| Crystal | Symmetry | Case | Theory | Remark | Result | experiment |
|---|---|---|---|---|---|---|
| Bi3(TeO6)(BO3) | P63 | electrons | HSE06 with spin–orbit coupling | - | peak relaxation-time-normalized power factor at 300 K 6.5 ×10¹⁰ W/(m K² s); peak relaxation-time-normalized power factor at 600 K 14 ×10¹⁰ W/(m K² s); peak relaxation-time-normalized power factor at 900 K 19 ×10¹⁰ W/(m K² s) | - |
| trigonal Cs3Ag2PdF9 | P-3m1 | - | r2SCAN with spin–orbit coupling | - | spin splitting of the valence band 0.00 meV; valence-band spin-splitting constant 0.00 eV Å; magnitude of the conduction-band spin splitting 0.00 meV; SOC-induced spin-splitting parameter α (conduction band) 0.00 eV Å | - |
| orthorhombic K2OsCOBr5 | Pnma | (100) slab, terminated by O over Br, C and OsBr2, from the bulk band edges | r2SCAN+rVV10 | - | surface electron affinity (EA) 5.5 eV | - |
| trigonal KPdCr2O8 | P-3 | - | r2SCAN | - | shortest Cr–O bond length 1.60 Å; shortest Pd–O bond length 2.04 Å; shortest K–O bond length 2.97 Å | - |
| monoclinic SrPbO2 | P21/m | - | r2SCAN+rVV10 | - | phonon mean free path at 50% cumulative lattice thermal conductivity at 300 K (BTE, r2SCAN) 23.9 nm; relative weight of four-phonon processes in the scattering of heat-conducting phonons at 300 K (r2SCAN Boltzmann transport) 4.7 % | - |
| tetragonal ZrPt2Cu | I4/mmm | - | PET-OMAD-S (machine-learned potential) | without LO-TO splitting | highest phonon wavenumber at q = 0 (without LO–TO splitting) 209 1/cm | - |
| AgAlGeSe4 | I-4 | - | Boltzmann equation in r2SCAN+rVV10 | - | r2SCAN BTE coherent share of κ_lat at 300 K 3.13 %; max-to-min anisotropy ratio of the phonon thermal conductivity at 300 K from r²SCAN BTE calculations 1.01; κ_lat along the lowest-conductivity axis (T = 300 K, r2SCAN+rVV10) 2.20 W/mK; mean relative phonon linewidth at 300 K (BTE, r2SCAN) 1.90 %; average κL at 300 K (BTE, r2SCAN) 2.20 W/mK | - |
| monoclinic InTi2I6 | C2 | - | r2SCAN+U+rVV10 shifted to the HSE06 gap | - | refractive index in the long-wavelength limit 2.46; electronic part of the relative permittivity (εel) 6.05; 589 nm refractive index 2.35; static electronic birefringence 0.055; optical birefringence at 589 nm 0.210; threshold energy for direct absorption of 1 per micrometer 1.02 eV | - |
| orthorhombic LaBiSe3 | Cmcm | - | r2SCAN+rVV10 shifted to the HSE06 gap | - | na(589 nm) 4.27; nb(589 nm) 4.14; refractive index nc at 589 nm 3.90 | - |
| rhombohedral Al4C3 | R-3m | Ti_Al, 6c site (0, 0, 0.13), most favorable growth conditions for this defect | r2SCAN with HSE06 band edges | further charges may be stable | formation energy E_f of the defect with charge +1 for a Fermi level at the top of the valence band 0.14 eV; formation energy E_f of the defect with charge 0 for a Fermi level at the top of the valence band 2.17 eV | - |
| orthorhombic Cu2ZnSnSe2S2 | Fmm2 | - | r2SCAN | - | shear elastic modulus 29.0 GPa; Young modulus 76.6 GPa; ν 0.32; density 5.17 g/cc; bulk modulus 70.3 GPa; elastic anisotropy (universal index) 0.90 | - |
| orthorhombic Li3CuSe2 | Ibam | - | r2SCAN | - | energy offset between the first and second valence bands 0.17 eV | - |
| rhombohedral ordered Ga0.5Al0.5Sb | R3m | - | r2SCAN+rVV10 | - | atomic volume 29 Å3/atom | - |
| tetragonal Nb5Ga3 | I4/mcm | (211) slab | r2SCAN | - | surface energy γ 2.4 J/m2 | - |
| hexagonal La2Pt2GeAs | P-6m2 | - | r2SCAN | - | lightness in the CIE L*a*b* color space 66; a* value 14; CIELAB b* 0.00; CIELAB chroma 14 | - |
| β-Ti(H2PO4)(PO4) | - | - | r2SCAN+rVV10 | - | calculated energy gap 3.3 eV | - |
| LuCuSn | P63mc | electrons | r2SCAN with spin–orbit coupling | The undoped crystal's own electrons and holes change the coefficient by 10 μV/K or more up to 10²¹ per cm³ at 300 K, up to 10²¹ at 600 K and up to 10²¹ at 900 K, and the second set's often at heavier doping and lower temperature too. Those values hang on the overlap, and on giving electrons and holes the same relaxation time. r2SCAN can close a real gap. HSE06 gives these bands no gap | thermoelectric power (TEP) at 300 K with doping of 1e+18 per cubic centimetre -11 μV/K; thermoelectric power (TEP) at 300 K with doping of 1e+19 per cubic centimetre -11 μV/K; thermoelectric power (TEP) at 300 K with doping of 1e+20 per cubic centimetre -11 μV/K; thermoelectric power (TEP) at 300 K with doping of 1e+21 per cubic centimetre -11 μV/K | - |
| tetragonal Ti2Fe2Co2InGa | P-4m2 | - | r2SCAN | - | ε2^inter(0.5 eV) 93; ε2^inter(0.75 eV) 52; ε2^inter(1 eV) 35; ε2^inter(1.25 eV) 26; ε2^inter(1.5 eV) 18; ε2^inter(2 eV) 17 | - |
| monoclinic PdSbAs2 | C2/m | - | r2SCAN | - | absolute value of eQV_zz/h at the arsenic nucleus 67.2 MHz; highest nuclear quadrupole resonance frequency of arsenic 35.2 MHz | - |
| tetragonal TlInSe2 | I4/mcm | - | optB88-vdW | - | atomic volume 29 Å3/atom | volume = 27.90 Å³/atom (diffraction) |
| orthorhombic BaZnO2 | Pnma | - | HSE06 | - | calculated energy gap 3.9 eV | - |
| trigonal TaNb2VC4 | P3m1 | - | BEEF-vdW | - | ΔHf -0.1 eV per atom | - |
| tetragonal BeZnSi2As4 | I-4 | (100) slab | the study of adsorption in HSE06+D4 (starting from r2SCAN's structures) | - | CO adsorption energy (HSE06+D4) -0.82 eV | - |
| triclinic CoMn2(PO4)3 | P-1 | - | r2SCAN+U | - | shear elastic modulus 58.5 GPa; Young modulus 155 GPa; ν 0.32; density 3.57 g/cc; bulk modulus 143 GPa; elastic anisotropy (universal index) 0.37 | - |